r²SCAN+rVV10 run on Ba2W3O10 (C2/m) finished: V/N = 13.4 Å^3/atom
PET-OMat-S (machine-learned potential) run on MnFe3Ni12 (P4/mmm) finished: V/N = 11.1 Å^3/atom
r²SCAN run on Be2(BO3)F (R32) finished: V/N = 10.1 Å^3/atom [observed: Be2(BO3)F (C2/c): volume = 10.13 Å³/atom (diffraction)]
r²SCAN run on monoclinic SrLa2PtO6 (#14) finished: V/N = 14.6 Å^3/atom
r²SCAN run on hexagonal Y3Mg3PtCuAl (#174) finished: V/N = 22.2 Å^3/atom
HSE run on tetragonal GaHfNbO6 (#82) finished: V/N = 11.4 Å^3/atom
r²SCAN run on rhombohedral Pd3Zn23 (#160) finished: V/N = 14.1 Å^3/atom
r²SCAN run on monoclinic Pa5PuN6 (#12) finished: V/N = 15.1 Å^3/atom
r²SCAN run on orthorhombic Cd2TaN3 (#36) finished: V/N = 15.4 Å^3/atom
MACE-MPA-0 (machine-learned potential) run on monoclinic CuAgO3 (#5) finished: V/N = 12.1 Å^3/atom
r²SCAN+rVV10 run on monoclinic CsPuSnSe3 (#11) finished: V/N = 35.4 Å^3/atom
MS2 run on tetragonal ordered Mg0.2Cd0.8Se (#119) finished: V/N = 28.2 Å^3/atom